DFT results

| compound | symmetry | case | method | remark | result | experiment |
|---|---|---|---|---|---|---|
| NaH$_{3}$Se$_{2}$O$_{6}$ | #14 | - | HSE06+D3 | - | calculated least direct gap 6.09 eV | optical gap = 4.95 eV (α, single crystal, 293 K, optical absorption edge) |
| amorphous Sr0.8Al0.2O1.1 on Si3Ge | - | - | r2SCAN with hybrid band edges | a learned potential made the glass; this method failed its lab check | electron barrier 1.481 eV; hole barrier 2.576 eV | - |
| SrHf$_{2}$Pt$_{2}$ | #139 | - | MS1 | - | density of states within about 0.2 eV of the Fermi level 0.568 states/eV per atom | - |
| Ba2CuO2Br | R-3m | - | r2SCAN+rVV10 | - | energy above hull 0.0 meV/atom; cohesive energy 4.90 eV/atom; density 4.85 g/cm³ | - |
| Sr$_{2}$PdAgN | #123 | - | PET-OMAD-S (machine-learned potential) | - | bulk modulus 63 GPa | - |
| La$_{6}$Sb$_{2}$AsSe$_{3}$ | #12 | - | r2SCAN+rVV10 | - | elastic constant (C11) 153 GPa; elastic constant (C12) 22.3 GPa; elastic constant (C13) 25.5 GPa; elastic constant (C22) 116 GPa; elastic constant (C23) 65.9 GPa; elastic constant (C33) 110 GPa | - |
| orthorhombic CaTiO$_{3}$ | - | - | r2SCANh | - | net magnetic moment 0.0 μB/atom | - |
| scheelite ScVO$_{4}$ | - | O monovacancy, Δμ at the growth limit of lowest defect ΔH$_{f}$ | r2SCAN with HSE06 band edges | - | formation energy with Fermi level at valence band top (charge +2) -3.51 eV; formation energy with Fermi level at valence band top (charge +1) -1.03 eV | - |
| Li2RuO3 | C2/m | - | PBEsol+DMFT at 600 K, paramagnetic | - | mass enhancement by DMFT 1.93; electronic heat capacity coefficient γ by DMFT, per formula unit 40.8 mJ/(mol K²); instantaneous local moment by DMFT 1.623 μB; lasting local moment by DMFT 0.68 μB; paramagnet's gap by DMFT 0.0 eV | Li2RuO3 (monoclinic dimerized honeycomb (valence bond crystal), P21/m): band gap = 0.11 eV (single crystal, 300 K, infrared reflectance with Tauc-Lorentz fit) |
| TiCl$_{3}$ | #12 | - | r2SCAN+U+rVV10 | - | hole density of states mass 14 m_e; effective density of valence states at 300 K 1.3e+21 per cm³; distance to the next valence band of its spin 0.00 eV | - |
| Ba$_{4}$OS$_{3}$ | #25 | - | r2SCAN+rVV10 | - | energy above hull 87 meV/atom; cohesive energy 5.08 eV/atom; density 4.55 g/cm³ | - |
| HgZnS2 | Cm | interstitial H, in the growth that favours it most | r2SCAN with HSE06 band edges | - | formation energy with Fermi level in mid gap 0.94 eV | - |
| Sm3MnAlS7 | P63 | at 300 K | r²SCAN | - | median free path (heat carriers) 50 nm; median speed (heat carriers) 2.4 km/s; median lifetime (heat carriers) 16 ps | - |
| Mg4IrPdSi2 | P-6m2 | (10-10) surface, ending in Mg2Pd over Mg2Ir | r²SCAN | - | work function 3.6 eV | - |
| C$_{13}$H$_{18}$N$_{4}$O$_{3}$ | #15 | - | r2SCAN+rVV10 shifted to the HSE06 gap | - | refractive index at long wavelengths 1.69; electronic permittivity 2.87; refractive index at 589 nm 1.72; birefringence at long wavelengths 0.179; birefringence at 589 nm 0.200; Abbe number 32 | - |
| β-Al0.5Ga1.5O3/β-Al1.25In0.25Ga0.5O3 on β-Ga2O3(001) | - | - | a dielectric-dependent hybrid with spin–orbit coupling | this method failed a lab check: barrier for holes | hole barrier from the first layer into the second 0.248 eV | - |